HSE06 gives rhombohedral Am₆O₁₂Te [R3̄] a calculated band gap of 2.0 eV.

HSE06 gives trigonal AgF₆FrSn [P312] a calculated band gap of 4.7 eV.

HSE06 predicts that tetragonal NiRuSc₂ [P4/mmm] has a calculated band gap of 0.0 eV.

HSE06 gives monoclinic Ba₃Eu₂MoO₉ [C2/m] a calculated band gap of 2.9 eV.

r2SCAN predicts that orthorhombic Ag₉Au₁₇Ca [Imm2] has a calculated band gap of 0.0 eV.

DD-r²SCANH gives orthorhombic InO₃Y a calculated band gap of 5.3 eV. Measurements on InO3Y (P63cm) find a band gap of 3.8 eV (powder, diffuse reflectance edge).

r²SCAN+D3(BJ)-ATM predicts that monoclinic C₆H₄Br₂O₂Se [Pc] (at 1 GPa) has a calculated band gap of 3.1 eV.

HSE06 gives rhombohedral CrF₆Mo [R3̄] a calculated band gap of 3.2 eV.

HISS gives the (112̄0) face of rhombohedral BiSSc₂ [R3̄m] (7.6 Å thick film) a calculated band gap of 0.0 eV.

AM05 predicts that orthorhombic Co₂Cr [Immm] has a calculated band gap of 0.0 eV.

r²SCAN+SOC predicts that tetragonal C₅TaV₄ [I4/m] has a calculated band gap of 0.0 eV.

r²SCAN+rVV10 gives triclinic C₆H₁₈MnN₄Se₃Sn [P1̄] a calculated band gap of 1.5 eV.

r2SCAN predicts that tetragonal CoIrMn₂Si₂Ti₂ [P4̄m2] has a calculated band gap of 0.2 eV.

r²SCAN+U+rVV10 predicts that NiFe2I6Br2 [P-3] has a calculated band gap of 1.2 eV.

r²SCAN+SOC gives the (112̄0) face of rhombohedral Hf₆InN [R3̄] (12.6 Å thick film) a calculated band gap of 0.0 eV.

HSE06 gives the (112̄0) face of rhombohedral BiLa₂Te [R3̄m] (6.9 Å thick film) a calculated band gap of 0.0 eV.